1. MgNiO2 [P-3m1], temperature: 300: Boltzmann equation in PET-OMat, on a structure that the potential relaxed and DFT didn't off-diagonal share of the lattice thermal conductivity at room temperature in an MLIP-based BTE calculation 4.42 %, relative contribution of four-phonon processes to the scattering of heat-carrying modes at room temperature, from the Boltzmann transport equation with a machine-learned potential 8.3 %, phonon mean free path at 50% cumulative lattice thermal conductivity at room temperature (BTE, machine-learning potential) 23.1 nm, a-axis lattice thermal conductivity at room temperature (BTE, machine-learned potential) 16.38 W m-1 K-1, κL along b at room temperature (BTE, MLIP) 16.38 W m-1 K-1, lattice thermal conductivity along [001] at room temperature obtained by solving the BTE with MLIP force constants 11.11 W m-1 K-1
2. GdScO₃ [R3c], temperature: 300: Boltzmann equation in PET-OMat, on a structure that the potential relaxed and DFT didn't off-diagonal share of the lattice thermal conductivity at room temperature in an MLIP-based BTE calculation 5.43 %, relative contribution of four-phonon processes to the scattering of heat-carrying modes at room temperature, from the Boltzmann transport equation with a machine-learned potential 4.9 %, phonon mean free path at 50% cumulative lattice thermal conductivity at room temperature (BTE, machine-learning potential) 85.7 nm, a-axis lattice thermal conductivity at room temperature (BTE, machine-learned potential) 7.66 W m-1 K-1, κL along b at room temperature (BTE, MLIP) 7.66 W m-1 K-1, lattice thermal conductivity along [001] at room temperature obtained by solving the BTE with MLIP force constants 7.16 W m-1 K-1 [experiment: GdScO3 (Pnma): thermal conductivity = 3.5 W/(m K) (350 K, 3-omega)]
3. ZnGa₂SnN₄ [P4̄2m], temperature: 300, grain: 20: Boltzmann equation in PET-MAD, on a structure that the potential relaxed and DFT didn't off-diagonal share of the lattice thermal conductivity at room temperature in an MLIP-based BTE calculation 0.17 %, relative contribution of four-phonon processes to the scattering of heat-carrying modes at room temperature, from the Boltzmann transport equation with a machine-learned potential 4.6 %, phonon mean free path at 50% cumulative lattice thermal conductivity at room temperature (BTE, machine-learning potential) 239.2 nm, a-axis lattice thermal conductivity at room temperature (BTE, machine-learned potential) 74.71 W m-1 K-1, κL along b at room temperature (BTE, MLIP) 74.71 W m-1 K-1, lattice thermal conductivity along [001] at room temperature obtained by solving the BTE with MLIP force constants 73.15 W m-1 K-1
4. Sn [Fd-3m], temperature: 300: Boltzmann equation in PET-MAD, on a structure that the potential relaxed and DFT didn't off-diagonal share of the lattice thermal conductivity at room temperature in an MLIP-based BTE calculation 0.99 %, relative contribution of four-phonon processes to the scattering of heat-carrying modes at room temperature, from the Boltzmann transport equation with a machine-learned potential 18.0 %, phonon mean free path at 50% cumulative lattice thermal conductivity at room temperature (BTE, machine-learning potential) 440.9 nm, a-axis lattice thermal conductivity at room temperature (BTE, machine-learned potential) 18.40 W m-1 K-1, κL along b at room temperature (BTE, MLIP) 18.40 W m-1 K-1, lattice thermal conductivity along [001] at room temperature obtained by solving the BTE with MLIP force constants 18.40 W m-1 K-1 [experiment: Sn (I41/amd): thermal conductivity = 0.743 W/(cm K) (in the basal plane, 298.2 K), thermal conductivity = 0.516 W/(cm K) (along c, 298.2 K)]